CsMnCl3 (CsMnCl3-I, rhombohedral, R-3m, hexagonal axes, 45 atoms per cell) by measurement -> cell volume 1262 Å³
MnO2 (P42/mnm, Z = 2, diffraction) by measurement -> cell volume 55.48 Å³
LaRu2P2 (ThCr2Si2-type tetragonal, I4/mmm, 10 atoms per cell, powder X-ray diffraction) by measurement -> cell volume 172.7 Å³
MnB (Pnma, Z = 4, 300 K, diffraction) by measurement -> cell volume 68.68 Å³
ReSi2 (C11, I4/mmm, Z = 2) by measurement -> cell volume 74.57 Å³
Sm3GaO6 (Cmc21, 40 atoms per cell, diffraction) by measurement -> cell volume 571.2 Å³
BaGa2 (P6/mmm, 3 atoms per cell, Guinier powder XRD) by measurement -> cell volume 86.46 Å³
CeGaO3 (cubic perovskite, Pm-3m, 5 atoms per cell, 298 K) by measurement -> cell volume 57.96 Å³
NdCuSi (P63/mmc, Z = 2, polycrystal, 295 K, powder X-ray diffraction) by measurement -> cell volume 120.2 Å³
GdAl2 (MgCu2 type, Fd-3m, 24 atoms per cell, X-ray diffraction) by measurement -> cell volume 493.4 Å³
Cu2CoSnS4 (stannite, I-42m, 16 atoms per cell, 300 K) by measurement -> cell volume 315.3 Å³
TbRe2 (MgZn2 type (C14), P63/mmc, Z = 4) by measurement -> cell volume 221.9 Å³
TmAg(PSe3)2 (P-31c, 20 atoms per cell, 298 K, powder X-ray diffraction) by measurement -> cell volume 501.3 Å³
TiRh3 (Pm-3m, Z = 1, annealed at 600 to 900 C) by measurement -> cell volume 56.84 Å³
Ba2B5HO10 (P21/c, 72 atoms per cell, 293 K, diffraction) by measurement -> cell volume 838.3 Å³
LaAlO3 (Pm-3m, 5 atoms per cell, diffraction) by measurement -> cell volume 54.01 Å³
RbFe2Se3 (Cmcm, Z = 4, single crystal, single-crystal diffraction) by measurement -> cell volume 620.9 Å³
SrCl2 (cubic, Fm-3m, 12 atoms per cell) by measurement -> cell volume 343 Å³
NaAlH8N2F6 (Fm-3m, Z = 4, 295 K, diffraction) by measurement -> cell volume 581.1 Å³
C5H5ON3 (P21/c, 56 atoms per cell, 291 K, diffraction) by measurement -> cell volume 552.9 Å³
NH9NiC2O4Cl2 (P21, 38 atoms per cell, 293 K, diffraction) by measurement -> cell volume 373.2 Å³
CrIr3 (α', ordered Cu3Au type, Pm-3m, Z = 1) by measurement -> cell volume 54.92 Å³
C8H12CuN6O6 (P-1, 33 atoms per cell, 123 K, diffraction) by measurement -> cell volume 333 Å³
Na6MgS4O16 (P21/c, 54 atoms per cell, diffraction) by measurement -> cell volume 679 Å³